- Ca2Pd3Ga (space group R-3m): MS-B86bl formation enthalpy -0.77 eV/atom
- WReN2 (space group P6_3/mmc): r2SCAN formation enthalpy -0.20 eV/atom
- CdIn2GeBi4 (space group I-42m): r2SCAN formation enthalpy 0.03 eV/atom
- RuSiO4 (space group P21): r2SCAN formation enthalpy -2.04 eV/atom
- Mg5Pd (space group P-62m): r2SCAN formation enthalpy -0.23 eV/atom
- HfMnSi2 (space group Pbam), non-spin-polarized: r2SCAN formation enthalpy -0.55 eV/atom
- NaBi2 (space group C2/m): r2SCAN+rVV10 formation enthalpy -0.21 eV/atom
- Ca2BiS (space group R-3m): PBEsol formation enthalpy -1.45 eV/atom
- LiZr2S3 (space group P6322), no spin: r2SCAN formation enthalpy -1.78 eV/atom
- Zr8Fe2Zn (space group C2/m): r2SCAN formation enthalpy 0.01 eV/atom
- SnSiCo6Ge4 (space group P6/mmm): rVV10 (remark: doubtful: it includes the strain energy of another functional's geometry) formation enthalpy -0.10 eV/atom
- Pb7ZnTi12O32 (space group Cm): HSE06+D3 formation enthalpy -2.55 eV/atom
- YAl3Cl12 (space group P3_112): r2SCAN+rVV10 formation enthalpy -2.03 eV/atom
- Ta2Zr3VN6 (space group P-6m2): HSE06 (remark: doubtful: it includes the strain energy of another functional's geometry) formation enthalpy -1.40 eV/atom
- LaV6Sn6 (space group P6/mmm): r2SCAN formation enthalpy -0.27 eV/atom
- L12-ordered Fe3Pt: vdW-DF2 formation enthalpy -0.06 eV/atom
- Sr2MnReO6 (space group C2/m): r2SCAN+U formation enthalpy -2.58 eV/atom
- WPtNi2Ge2 (space group P4mm): HSE06 formation enthalpy -0.14 eV/atom
- CdAlSiN3 (space group P2_1): WC (remark: doubtful: it includes the strain energy of another functional's geometry) formation enthalpy -0.95 eV/atom
- TaNb2Ir (space group Ama2): r2SCAN formation enthalpy -0.51 eV/atom
- Sc3HfZr2N6 (space group C2/m): r2SCAN formation enthalpy -2.10 eV/atom
- mercury dibromide (HgBr2) (space group P3m1): PET-OMat-S (machine-learned potential) (remark: doubtful: it includes the strain energy of another functional's geometry) formation enthalpy -0.54 eV/atom [observed: HgBr2 (Cmc21): formation enthalpy = -169.4 kJ/mol (298 K, evaluated thermochemical value)]
- CsBiTe2 (space group R3m): vdW-DF-C09 (remark: doubtful: it includes the strain energy of another functional's geometry) formation enthalpy -0.70 eV/atom
- NiRh9Ir2 (space group P4/mmm): r2SCAN formation enthalpy 0.00 eV/atom